Calculated properties

## antifluorite Rb2Se (space group Fm-3m), electrons
HSE06 + SOC results
highest power factor over relaxation time (300 K): 2.4 ×10¹⁰ W/(m K² s)
highest power factor over relaxation time (600 K): 6.6 ×10¹⁰ W/(m K² s)
highest power factor over relaxation time (900 K): 12 ×10¹⁰ W/(m K² s)

## ZnGaInO4 (space group P2/m, monoclinic), H–Sn complex (H_i–Sn_In), long-range-ordered alloy
r2SCAN results
binding energy (positive if they attract) (Sn_In(+1) + H_i(+1) → Sn_In–H_i(+2)): -0.42 eV

## ZnLaMg4 (space group P4/mmm, tetragonal)
WC results
lowest optical phonon at the zone centre (negative if imaginary): 65.11 cm⁻¹

## Zn3LaAl2 (space group P6/mmm, hexagonal)
PET-OMat-S (machine-learned potential) results
lowest optical phonon at the zone centre (negative if imaginary): 63.08 cm⁻¹

## Zr2Hf5N2 (space group C2/m, monoclinic)
r2SCAN results
volume: 18.2 Å³ per atom

## Nb2Bi2SrO9 (space group Cmc21, orthorhombic)
r2SCAN results
vibrational free energy (50 K): 58 meV/atom
vibrational free energy (100 K): 56 meV/atom
vibrational free energy (200 K): 44 meV/atom
vibrational free energy (298 K): 23 meV/atom
vibrational free energy (600 K): -77 meV/atom
vibrational free energy (1000 K): -265 meV/atom

## Sn2Ga3In2 (space group P-1, triclinic)
r2SCAN results
unscreened plasma energy of free electrons: 6.02 eV
least unscreened plasma energy over polarisations: 4.83 eV
lowest plasmon: 12.75 eV
plasmonic quality −ε1/ε2 at 633 nm: 1.1
sunlight absorbed by an opaque piece: 20 %
daylight through a 10 nm film: 12 %

## Sn2Ni8Sb (space group Immm, orthorhombic)
r2SCAN results
resistivity times mean free path along worst axis: 16.2 ×10⁻¹⁶ Ω m²

## Y2Ni4In3 (space group Cmce)
r2SCAN results
absorption of a small sphere in water (400 to 700 nm): 18 μm²/μm³
absorption of a small sphere in water (700 to 1350 nm): 6.1 μm²/μm³

## Hg3Cs2I8 (space group Cm, monoclinic)
r2SCAN+rVV10 results
volume: 44.6 Å³ per atom
measured: volume = 45.23 Å³/atom (294 K, diffraction)

## film of a-GeO2 on 3C-SiC
r2SCAN with hybrid band edges results
remark: a learned potential made the glass; this method failed its lab check
electron barrier: 0.73 eV
hole barrier: 3.694 eV

## VTiP (space group Pnma, orthorhombic)
r2SCAN results
states at the Fermi level: 0.43 per eV per atom

## bixbyite Y2O3, H–H complex (H_i–H_i)
HSE06 results
transition level above valence band (+2/0): 3.16 eV
transition level below conduction band (+2/0): 2.50 eV
transition level above valence band (0/-2): 3.85 eV
transition level below conduction band (0/-2): 1.80 eV

## IrFeMg2O6 (space group R3, rhombohedral)
r2SCAN+U results
remark: may be too low, without LO-TO splitting
highest phonon frequency: 708 cm-1

## AlCsSbH (space group R3m, rhombohedral)
HSE06 results
computed band gap: 2.40 eV

## HfCu2Sr2Se5 (space group C2/m, monoclinic)
r2SCAN results
nearest neighbours (Cu–Se): 2.41 Å
nearest neighbours (Hf–Se): 2.69 Å
nearest neighbours (Sr–Se): 3.04 Å

## GaPtRhMg (space group F-43m, cubic)
r2SCAN results
plasma frequency: 5.36 eV
rms Fermi velocity: 5.36 ×10⁵ m/s
resistivity times mean free path: 12.9 ×10⁻¹⁶ Ω m²

## CdZn3Hg2S5Se (space group Cm), +3.6% biaxial strain in the (001) plane
Stillinger-Weber (force field) results
lowest optical phonon at the zone centre (negative if imaginary): 50.35 cm⁻¹

## InMg2AgSe4 (space group Cm, monoclinic)
r2SCAN+rVV10 shifted to the HSE06 gap results
refractive index at 589 nm (along b): 2.35
refractive index at 589 nm (nearly perpendicular to the bc plane): 2.47
refractive index at 589 nm (at 8° from c): 2.64

## Pb4SSe3 (space group Pmmm)
HSE06 results
computed smallest direct gap: 0.721 eV
shear modulus (Hill average): 30.30 GPa
Young's modulus (Hill average): 76.16 GPa
Poisson's ratio (Hill average): 0.257
longitudinal speed of sound in a polycrystal: 3.415 km/s
transverse speed of sound in a polycrystal: 1.954 km/s

## UNi5Si3 (space group Pnma)
r2SCAN results
formation energy: -0.59 eV per atom

## O-Ga glass (40 at.% Ga, balance O), Ge dopant on a Ga site (GeGa), mean across sites
HSE06 results
remark: this method failed its lab check; a learned potential made the glass
effective correlation energy U (charge 0): -0.81 eV

## AlCuHo (space group P-62m, hexagonal)
r2SCAN results
bulk modulus: 92 GPa

## AgMnV2O7 (space group C2)
r2SCAN+U results
mean Bader charge (Ag): 0.78 e
mean Bader charge (Mn): 1.93 e
mean Bader charge (V): 2.29 e
mean Bader charge (O): -1.04 e

## alpha-GaAgO2, Mg dopant on a Ga site (MgGa)
HSE06 results
transition level above valence band (0/-1): 0.09 eV
transition level below conduction band (0/-1): 1.93 eV

## Au4Sr3 (space group Immm, orthorhombic)
r2SCAN results
plasma frequency: 3.98 eV
rms Fermi velocity: 6.24 ×10⁵ m/s
resistivity times mean free path: 21.9 ×10⁻¹⁶ Ω m²
lowest plasma frequency: 3.68 eV
highest plasma frequency: 4.47 eV
resistivity times mean free path along best axis: 17.5 ×10⁻¹⁶ Ω m²

## Pd4Au (space group I4/mmm, tetragonal)
optB88-vdW results
lowest optical phonon at the zone centre (negative if imaginary): 93.64 cm⁻¹

## orthorhombic CoLa2O4
r2SCAN results
shear modulus: 61 GPa
Young's modulus: 160 GPa

## ZrTi2Se5Te (space group P3m1, trigonal), -3% (0001) biaxial strain
LDA results
density of states within about 0.2 eV of the Fermi level: 0.328 states/eV per atom

## LiPbAuS2 (space group P2/c)
r2SCAN results
electron density of states mass: 0.33 m_e
effective density of conduction states at 300 K: 4.8e+18 per cm³
distance to the next conduction band: 0.59 eV
hole mass: 0.55 m_e
hole density of states mass: 0.59 m_e
effective density of valence states at 300 K: 1.1e+19 per cm³

## alpha-AlCuCl4
r2SCAN+rVV10 results
density: 2.75 g/cm³
energy above competing phases: 7 meV/atom
cohesive energy: 3.63 eV/atom

## Sr2Pt2Al (space group Fdd2)
r2SCAN results
interband ε2 (0.5 eV): 72
interband ε2 (0.75 eV): 43
interband ε2 (1 eV): 40
interband ε2 (1.25 eV): 29
interband ε2 (1.5 eV): 20
interband ε2 (2 eV): 12